Simulation summary

Task: estimate the DFT (r2SCAN) result for Zr2Al3C4 [#194].
Answer: bulk modulus 201 GPa
In the lab, Zr2Al3C4 (P63mc) shows a bulk modulus of 195 GPa (ceramic).

Q: What does DFT (r2SCAN) give for CaLaAgCd [#99] (remark: the magnetic order is undecided)?
A: The largest atomic moment is 0.08 μB, the magnetisation is 0.02 T, the size of the spin polarisation at Fermi level is 17 % and the lead of parallel spins over the best other order is 2 meV per magnetic atom.

Q: What does DFT-PBEsol give for PtAg [#123] (lattice fixed to that of PtZn)?
A: The mean distance to the nearest neighbour is 2.652 Å and the mean distance from the Ag site to its 12 nearest neighbours is 2.713 Å.

Q: What does DFT (r2SCAN) give for KZn(SO4)F [P4/n]?
A: The highest vibration at Γ, without the longitudinal shift is 1192 cm⁻¹, the frequency of the strongest infrared line is 1097 cm⁻¹, the share of the strongest infrared line in the strength of all is 55 %, the strength of the strongest infrared line is 2000 km/mol per formula unit and the strength per volume of all the infrared lines is 28.93 km/mol per Å³.

Task: estimate the DFT (r2SCAN) result for SiHS [#148].
Answer: density 1.68 g/cm³, energy above competing phases 53 meV/atom and cohesive energy 3.66 eV/atom

Task: estimate the DFT (r2SCAN) result for α-BaAlF5.
Answer: density 4.44 g/cm³, energy above competing phases 15 meV/atom and cohesive energy 5.49 eV/atom
Experimentally, BaAlF5 (P212121) has a density of 4.53 g/cm³ (α, orthorhombic, powder).

Task: estimate the r²SCAN+D3(BJ) result for a two-dimensional structure of AsPTe3 [#12] (1-layer).
Answer: mean distance to the nearest neighbour 2.639 Å, height between the outermost atoms 5.996 Å, lattice constant a 3.922 Å and lattice constant b 10.00 Å

Task: estimate the DFT (r2SCAN) result for GdFe3CoB [#191].
Answer: net magnetic moment 0.17 μB/atom

Q: What does DFT (r2SCAN) give for CsTlC4O4 [#119]?
A: The net magnetic moment is 0.00 μB/atom.

Task: estimate the DFT (r2SCAN) result for SrTl3 [#139].
Answer: net magnetic moment 0.00 μB/atom

Task: estimate the r²SCAN linear response result for Cr3TiO6 [#1] (transition: Curie).
Answer: mean-field Curie temperature by linear response 346 K

Q: What does DFT (r2SCAN) give for LiNiBe2 [#225]?
A: The density is 3.76 g/cm³, the cohesive energy is 3.54 eV/atom and the states at Fermi level is 0.356 per eV per atom.

Q: What does HSE06@PBE give for rhombohedral perovskite KNbO3?
A: The computed smallest direct gap is 4.826 eV.

Q: What does DFT-PBEsol give for Nb3CN2 [#139]?
A: The density of states within about 0.2 eV of the Fermi level is 0.443 states/eV per atom, the shear modulus (Hill average) is 172.6 GPa, the Young's modulus (Hill average) is 438.9 GPa, the elastic constant C11 is 557.0 GPa, the elastic constant C12 is 296.6 GPa and the elastic constant C13 is 118.9 GPa.

Q: What does DFT (LDA) give for hcp Mg [P63/mmc] (at 1 GPa)?
A: The mean Fermi velocity is 10.73 10⁵ m/s.

Q: What does PBE, from the optical spectrum give for LiMgIn4 [P4/mmm] (wavelength: 300, thickness: 10)?
A: The plasma energy of the free electrons is 7.53 eV.

Q: What does r²SCAN+rVV10 give for a (101)-oriented Zr2HgH2 surface [#139]?
A: The surface energy is 1.86 J/m2.

Q: What does r²SCAN+D4 give for BiSbI4Cl2 [#12]?
A: The density is 4.78 g/cm³ and the energy above competing phases is 47 meV/atom.

Task: estimate the DFT (LDA) result for Na2HCl [#166].
Answer: elastic constant C13 16.01 GPa, elastic constant C33 50.51 GPa, elastic constant C44 17.95 GPa, Poisson's ratio (Hill average) 0.263, longitudinal speed of sound in a polycrystal 4.888 km/s and transverse speed of sound in a polycrystal 2.774 km/s

Task: estimate the WC result for InGa3Al2As6 [#8].
Answer: mean electron effective mass 0.05 m_e

Q: What does DFT-PBEsol give for Ca [Im-3m]?
A: The density of states within about 0.2 eV of the Fermi level is 1.533 states/eV per atom, the mean Fermi velocity is 3.023 10⁵ m/s, the Drude plasma energy (mean over directions) is 3.230 eV, the resistivity times mean free path, ρλ (mean over directions) is 15.21 10⁻¹⁶ Ω m² and the energy relative to the fcc structure is 15.65 meV/atom.

Q: What does PBEsol+DMFT at 600 K give for monoclinic CrS (double counting: following, kelvin: 600)?
A: The magnetic ions' share of the states at the poorer edge of the gap by DMFT, taken as 0 if there is no gap or a wide band sets it is 0.0 %.

Q: What does DFT (r2SCAN) give for Mn2Fe4AlS8 [#38]?
A: The formation energy is -0.75 eV/atom.

Task: estimate the HSE06@PBE result for cubic Cs2AgSbCl6 ((111)-plane biaxial strain: +2.4%).
Answer: computed smallest direct gap 3.247 eV

Task: estimate the r²SCAN+U result for Ag2MnF6 [#162].
Answer: density 5.19 g/cm³ and energy above competing phases -16 meV/atom

Q: What does hybrid DFT (HSE06) give for LaRhH6 [#216]?
A: The computed band gap is 3.96 eV.

Q: What does hybrid DFT (HSE06) give for defect chalcopyrite CdGa2S4 [I-4]?
A: The computed band gap is 3.30 eV.
Experimentally, CdGa2S4 (I-4) has a band gap of 3.44 eV (298 K, direct; nature of gap disputed, absorption).

Task: estimate the DFT-PBEsol result for AuCu I.
Answer: resistivity times mean free path, ρλ (in the basal plane) 7.734 10⁻¹⁶ Ω m² and resistivity times mean free path, ρλ (along c) 8.685 10⁻¹⁶ Ω m²

Q: What does DFT-PBE give for Lu2Y2Pu [#166]?
A: The largest atomic moment is 5.35 μB, the magnetisation is 0.00 T, the size of the spin polarisation at Fermi level is 0.0 % and the lead of parallel spins over the best other order is -43 meV per magnetic atom.

Task: estimate the r²SCAN+rVV10 result for K4ZnBi2 [R-3m].
Answer: density 3.47 g/cm³, energy above competing phases 12 meV/atom and cohesive energy 1.95 eV/atom

Q: What does DFT (r2SCAN) give for GaPO4 [#9]?
A: The electronic permittivity is 2.33, the lowest optical vibration at Γ is 30 cm⁻¹ and the highest vibration at Γ, with the longitudinal shift is 1185 cm⁻¹.
As measured, GaPO4 (P3121) has an electronic permittivity of 2.57 (optical).

Q: What does r²SCAN, from the optical spectrum give for BaIn6Sb2 [#123]?
A: The plasma energy of the free electrons is 4.98 eV.